Simulation summary

We ran r²SCAN+rVV10 on R-3m RbNdS2(0001) on P-3m1 SnS2(0001) and found that its W_sep is 0.283 J/m2, its closest atomic contact across the interface is 3.29 Å and its dipole-induced potential shift at the interface is -3.02 eV.
We ran r2SCAN meta-GGA on the (001) surface of Ba2Ca2As2O in I4/mmm and found that its surface formation energy is 0.32 J/m2.
In experiments on YAg (Pm-3m), the formation enthalpy is -53.6 kJ/mol. We ran HSE06 hybrid DFT on YAg in Pm3̄m and found that its ΔHf is -0.32 eV per atom.
When YCo₃Sn₂ in P6/mmm is calculated with r2SCAN meta-GGA, the magnitude of ms(Co) with SOC is 1.43 μB.
We ran MVS on Rb2PdOSe in Imm2 (+5.4% shear strain between [010] and [001]) and found that its calculated energy band gap is 1.11 eV.
We ran GGA-PBEsol on MgZnO₂ in Cm (-1.6% equibiaxial strain in (001)) (remark: doubtful) and found that its direction-averaged hole mass mh (harmonic mean) is 0.955 mₑ.
As measured, HfB2 (P6/mmm) has a formation enthalpy of -336.1 kJ/mol. When AlB2-type HfB2 in P6/mmm is calculated with r²SCANh, the ΔHf is -1.09 eV per atom.
When interstitial Se in Zn2SeS in P-4m2 (in the growth that favours it most) is calculated with r²SCAN with HSE06 band edges, the charge-state +2 formation energy (EF at the VB maximum) is 1.75 eV and the charge-state -1 formation energy (EF at the VB maximum) is 5.72 eV.
When CaPd4Ge2 in P42/mnm is calculated with r2SCAN meta-GGA, the L* value is 82, the a* is 1, the CIELAB yellow-blue coordinate b* is 5 and the chroma C* is 6.
When MoVC₂ in P6₃/mmc is calculated with EV93, the near-Fermi-level density of states (DOS, window half-width ≈ 0.2 eV) is 0.755 states/eV per atom.
We ran HSE06 with spin–orbit coupling on electrons in ZrAs2 in Pnma and found that its maximum PF/τ at 300 K is 1.9 ×10¹⁰ W/(m K² s), its maximum PF/τ at 600 K is 6.1 ×10¹⁰ W/(m K² s) and its maximum PF/τ at 900 K is 12 ×10¹⁰ W/(m K² s).
When Cu₄Al in P2₁3 (+1% equibiaxial strain in (110)) is calculated with r2SCAN meta-GGA, the theoretical density is 7.567 g/cc, the ⟨dNN⟩ is 2.452 Å, the shortest center-to-vertex distance in the Al coordination polyhedron is 2.359 Å, the distance from Al to its farthest first-shell neighbor is 2.677 Å and the perpendicular strain ε⊥ along the (110) normal is -0.911 %.
When diffusion of interstitial La in fluorite-type CaF₂ (3+ charge state) is calculated with r2SCAN meta-GGA, the 3D migration barrier is 3.13 eV.
We ran r2SCAN meta-GGA on NbV₃C₂ in Imma and found that its niobium 4d density of states at the Fermi energy per eV per niobium atom is 0.57, its vanadium 3d density of states at the Fermi energy per eV per vanadium atom is 1.03 and its carbon 2p density of states at the Fermi energy per eV per carbon atom is 0.064.
When BeCdSeTe in Pmm2 is calculated with optPBE-vdW, the lowest q = 0 optical phonon frequency ν_opt (minus sign if imaginary) is 63.29 cm^-1.
When V11W2 in R-3m is calculated with r2SCAN meta-GGA, the cell volume per atom is 13.9 Å³/atom.
We ran r²SCAN+rVV10 on VOSe in P3m1 and found that its V local moment is 1.12 μB, its O local moment is -0.03 μB and its Se local moment is -0.20 μB.
When C₇H₆O₄ in P1̄ is calculated with r²SCAN+rVV10, the average net Bader charge per C atom is 0.39 e, the average net Bader charge per H atom is 0.36 e and the average net Bader charge per O atom is -1.23 e.
When YSc₂In₃Se₆ in C2/m is calculated with r²SCAN+rVV10, the average phonon frequency of the Y atoms is 143 cm^-1, the average phonon frequency of the Sc atoms is 191 cm^-1, the average phonon frequency of the In atoms is 51 cm^-1 and the average phonon frequency of the Se atoms is 126 cm^-1.
We ran r2SCAN meta-GGA on CaPt2SnSi in P4/nmm and found that its electric field gradient Vzz at Si is -2.17 ×10²¹ V/m² and its Si quadrupolar asymmetry parameter ηQ is 0.00.
When α-SrCN₂ is calculated with HSE06 hybrid DFT, the calculated energy band gap is 4.90 eV.
We ran r2SCAN meta-GGA on Mg₄RhIrGe₂ in P6̄m2 and found that its unscreened free-carrier plasma energy ħω_p is 5.08 eV, its lowest bare plasma energy over all polarisations is 1.40 eV, its lowest plasmon energy ħω_pl is 16.99 eV, its fraction of incident sunlight absorbed by an opaque specimen is 46 % and its spectral width of the indefinite-permittivity range is 0.26 eV.
When CuNb₃O₈ in P2₁/c is calculated with r2SCAN meta-GGA, the E(VB) − E(VB−1) is 0.00 eV.
When a (101)-oriented LiCdZnInTe₄ surface in I4̄ is calculated with r2SCAN meta-GGA, the surface formation energy is 0.36 J/m2.
When Ca₄Ta₃NbN₈ in R3̄m is calculated with isotropic Eliashberg theory in r²SCAN, the superconducting critical temperature Tc from the isotropic Eliashberg equations is 17.9 K.
When KCoO₂ in P4/nmm (+1% equibiaxial strain in (001)) is calculated with B3LYP (remark: not the ground state), the total magnetic moment per atom is 1.00 μB/atom.
We ran r²SCAN+rVV10 on SrCaZn₂Bi₄ in I4mm and found that its calculated Eg^SOC is 0.00 eV.
When MgSi in Cmcm is calculated with r2SCAN meta-GGA, the absorptive part ε2 of the interband dielectric function averaged from 800 to 2500 nm is 8.2.
We ran r²SCAN+rVV10 with HSE06 band edges on the point defect Te_Bi in Sm₃Au₃Bi₄ in I4̄3d (under the most favorable growth conditions for the defect) and found that its formation energy with the Fermi level at midgap is 0.62 eV.
We ran r2SCAN meta-GGA on Ca₄YS₅ in I4/mmm and found that its interband imaginary permittivity ε″ at 0.5 eV is 0.02, its interband imaginary permittivity ε″ at 0.75 eV is 9.0, its interband imaginary permittivity ε″ at 1 eV is 5.5, its interband imaginary permittivity ε″ at 1.25 eV is 1.8, its interband imaginary permittivity ε″ at 1.5 eV is 1.0 and its interband imaginary permittivity ε″ at 2 eV is 0.35.
When Rb₃Ce₂NpS₆ in C2/m is calculated with r²SCAN+rVV10, the energy above hull (E_hull) is 0.0 meV atom⁻¹, the crystal binding energy relative to isolated atoms is 4.94 eV per atom, the theoretical density is 4.56 g/cc and the spin-orbit-corrected formation energy per atom is -2.043 eV per atom.
When K₄Na₂SbAs in P6̄m2 is calculated with r²SCAN+rVV10, the n(K 3p) per atom summed over filled states is 6.0, the centroid of the occupied K 3p PDOS (E_VBM = 0) is -14.75 eV, the n(Sb 5s) per atom summed over filled states is 1.7, the centroid of the occupied Sb 5s PDOS (E_VBM = 0) is -7.51 eV, the n(Sb 5p) per atom summed over filled states is 4.8 and the centroid of the occupied Sb 5p PDOS (E_VBM = 0) is -0.60 eV.